DFT results

According to SevenNet-l3i5 (machine-learned potential), YGaGe (space group P3m1) has a formation energy of -0.63 eV/atom.
According to DFT-PBEsol, In2Au2Sn3 (space group I4/mmm) has a formation energy of -0.06 eV/atom.
At the DFT-r2SCAN level, Sc4Zn3Al (space group R-3m) shows a formation energy of -0.43 eV/atom.
According to DFT-r2SCAN, SrIn2 (space group P6_3/mmc) has a formation energy of -0.62 eV/atom.
At the DFT-r2SCAN level, YZrP2 (space group P4/mmm) shows a formation energy of -1.66 eV/atom.
According to DFT-r2SCAN, Heusler Co2FeGe (space group Fm-3m) has a formation energy of -0.20 eV/atom. In experiments on Co2FeGe (Fm-3m), the formation enthalpy is -46 kJ/mol (at 298 K, by direct synthesis calorimetry).
At the DFT-HSE06 level, Ir4NiCu5 (space group P3m1) (remark: doubtful: it includes the strain energy of another functional's geometry) shows a formation energy of 0.09 eV/atom.
At the PET-OMAD-S (machine-learned potential) level, CuInBi (space group P6_3mc) shows a formation energy of 0.09 eV/atom.
According to DFT-r2SCAN, SrCu5Au7 (space group Imm2) has a formation energy of -0.22 eV/atom.
According to r2SCAN+U, Cr2Ti3Sn(PO4)6 (space group P1) has a formation energy of -2.59 eV/atom.
According to r2SCAN+rVV10, CaCd3Se4 (space group I-42m) has a formation energy of -1.02 eV/atom.
According to SevenNet-0 (machine-learned potential), BaPb5HfO8 (space group Immm) has a formation energy of -1.69 eV/atom.
At the DFT-HSE06 level, Ti2TaMoC3 (space group P-1) (ordered P-1 structure with 60% unlike-atom pairs) (remark: doubtful: it includes the strain energy of another functional's geometry) shows a formation energy of -0.74 eV/atom.
At the r2SCAN+U level, NaIn2UCl6 (space group R3) shows a formation energy of -1.69 eV/atom.
At the r2SCAN+rVV10 level, C6O3N6 (space group P2_1) shows a formation energy of 0.30 eV/atom.
At the r2SCAN+rVV10 level, ScInSe3 (space group F222) shows a formation energy of -1.29 eV/atom.
According to DFT (LDA), BeCd2STe2 (space group I-4m2) has a formation energy of -0.43 eV/atom.
At the DFT-PBEsol level, CoCuSn8 (space group C222) shows a formation energy of -0.07 eV/atom.
At the DFT-r2SCAN level, Y4Pt3Au (space group Pmm2) shows a formation energy of -1.25 eV/atom.
At the DFT-HSE06 level, Ba3SrRh2H10 (space group Pmm2) shows a formation energy of -0.66 eV/atom.
At the DFT-r2SCAN level, Li5Pt2H9 (space group I4/mcm) shows a formation energy of -0.48 eV/atom.
At the r2SCAN+rVV10 level, Sr8SiBi2Te3 (space group C2) shows a formation energy of -1.37 eV/atom.
According to DFT-r2SCAN, Sc4GeSe3 (space group I4/mmm) has a formation energy of -1.66 eV/atom.
According to r2SCAN+rVV10, Sc2NiRuGa2 (space group Pmma) (1 + 1 superlattice) has a formation energy of -0.64 eV/atom.